Computed values

CuPt-ordered InGaP2 [R3m]; PBEsol; elastic Debye temperature: 348.4 K
Ac2MnPtO6 [P21/c]; r2SCAN+U; largest atomic moment: 4.05 μB; magnetisation: 0.00 T; lead of parallel spins over the best other order: -35 meV per magnetic atom
triclinic Bi2HgSnF5 [#2]; HSE06 with spin-orbit coupling; band gap by HSE06 with spin-orbit coupling: 0.00 eV; topological band gap by HSE06: 0.00 eV
Nb2TcB2 [P4/mbm]; r2SCAN; energy of formation: -0.8 eV/atom
tetragonal RuIrGeV [#99]; MACE-MPA-0 (machine-learned potential); shear modulus (Hill average): 68.36 GPa; Young's modulus (Hill average): 186.7 GPa; elastic constant C11: 351.1 GPa; elastic constant C12: 141.7 GPa; elastic constant C13: 194.2 GPa; elastic constant C33: 326.9 GPa
cubic lead telluride [#225], fixed BaTe cell; LDA; shear modulus (Hill average): 16.75 GPa; Young's modulus (Hill average): 35.99 GPa; elastic constant C11: 40.85 GPa; elastic constant C12: 0.70 GPa; elastic constant C44: 14.84 GPa; vs measured: unstrained PbTe (cubic, Fm-3m): shear modulus = 22 GPa (293 K, polycrystal average from single-crystal data); unstrained PbTe (rock salt, Fm-3m): Young's modulus = 54.1 GPa (ultrasonic sound velocity)
MnOs [P63/mmc]; r2SCAN; density: 14.99 g/cm³; cohesive energy: 5.70 eV/atom; states at Fermi level: 0.774 per eV per atom
monoclinic zinc pyrophosphate [#15]; r2SCAN+rVV10; volume: 11 Å³/atom; vs measured: volume = 10.96 Å³/atom (diffraction)
hexagonal HfMoN2 [#187]; r2SCAN (remark: without LO-TO splitting); top optical phonon: 481 cm-1
diyttrium carbide electride; r2SCAN, from the optical spectrum; plasma energy of the free electrons: 2.48 eV
trigonal NbMoCSi [#156], fixed WMoCSi cell; r2SCAN; density of states within about 0.2 eV of the Fermi level: 0.667 states/eV per atom; mean Fermi velocity: 2.751 10⁵ m/s; Drude plasma energy (mean over directions): 3.640 eV; Drude plasma energy (in the basal plane): 3.543 eV; Drude plasma energy (along c): 3.828 eV; resistivity times mean free path, ρλ (mean over directions): 11.56 10⁻¹⁶ Ω m²
TlLa2CuSe4 [Cmcm]; HSE06; calculated least direct gap: 1.98 eV